First-principles data

Within DFT-r2SCAN, La₆Sn₂Zn (space group P-62m) is found to have a saturation magnetic polarisation J_s of 0.090 T and a spin polarization P at the Fermi energy of 53 %. Within DFT-r2SCAN, Ni₄Pt₃V (space group I4/mmm) is found to have a saturation magnetic polarisation J_s of 0.034 T and a spin polarization P at the Fermi energy of -36 %. Within DFT-r2SCAN, EuF₆Si (space group R-3m) is found to have a saturation magnetic polarisation J_s of 0.87 T. Within DFT-r2SCAN, CoCuPd₃ (space group C2/m) is found to have a saturation magnetic polarisation J_s of 0.48 T and a spin polarization P at the Fermi energy of -58 %. Ce₂F₄S (space group R-3m) was studied in r2SCAN+U, where its saturation magnetic polarisation J_s equals 0.21 T. Within DFT-r2SCAN, NiPdRh (space group Cm) is found to have a saturation magnetic polarisation J_s of 0.63 T and a spin polarization P at the Fermi energy of -46 %. KTP-type KO₅PV was studied in r2SCAN+U, where its saturation magnetic polarisation J_s equals 0.11 T. Within r2SCAN+rVV10, K₂Np₂PuSe₆ (space group C2/m) is found to have a saturation magnetic polarisation J_s of 0.40 T and a spin polarization P at the Fermi energy of 100 %. Within DFT-r2SCAN, D03 Mn₃Si is found to have a saturation magnetic polarisation J_s of 0.26 T and a spin polarization P at the Fermi energy of 100 %. FeO₄Ta (space group Cmm2) was studied in r2SCAN+U, where its saturation magnetic polarisation J_s equals 0.29 T. double perovskite Ba₂NiO₆Os was studied in r2SCAN+U, where its saturation magnetic polarisation J_s equals 0.36 T and its spin polarization P at the Fermi energy equals 100 %. Measurements on Ba2NiO6Os (P-3m1) find a saturation moment per atom of 0.071 μB (powder, 5 K, SQUID isothermal magnetization).